First-principles data

According to DFT-r2SCAN, the yttrium scandium tin nitride Y2Sc2Sn2N (space group I4/mmm) has a volume of 22.3 Å³ per atom.
According to DFT-r2SCAN, the lanthanum titanium tantalum oxide LaTiTaO6 (space group Pna2_1) has a volume of 12.6 Å³ per atom.
At the MACE-MPA-0+D3(BJ) (machine-learned potential) level, the yttrium scandium indium nitride Y2ScInN4 (space group Pmm2) (under uniaxial strain of -1.2% in the [001] direction) shows a volume of 13.1 Å³ per atom.
At the DFT-r2SCAN level, BaCuTeF (space group P4/nmm) shows a volume of 23.0 Å³ per atom.
According to r2SCAN+rVV10, AgRuH2Cl8 (space group P-1) has a volume of 22.0 Å³ per atom.
According to DFT-PBEsol, the La-Pt-Zn compound La4Pt3Zn (space group Pmm2) has a volume of 24.8 Å³ per atom.
At the DFT-r2SCAN level, the Mg-Nb-Fe compound MgNb3Fe8 (space group R3m) shows a volume of 13.6 Å³ per atom.
At the DFT-r2SCAN level, Ag2GaAl6 (space group Immm) shows a volume of 16.6 Å³ per atom.
At the SevenNet-0 (machine-learned potential) level, the scandium iridium oxide Sc3IrO (space group R-3c) shows a volume of 15.4 Å³ per atom.
At the DFT-HSE06 level, the titanium tantalum carbide TiTa2C2 (space group Immm) shows a volume of 12.6 Å³ per atom.
In the lab, Cr3Ir (Pm-3n) at ambient pressure shows a volume of 12.71 Å³/atom (diffraction). According to DFT-r2SCAN, A15 Cr3Ir (at 10 GPa) has a volume of 11.8 Å³ per atom.
At the PET-MAD-S 1.6 (machine-learned potential) level, the tin silicide SnSi4 (space group I-4m2) (+1% (001) biaxial strain) shows a volume of 23.0 Å³ per atom.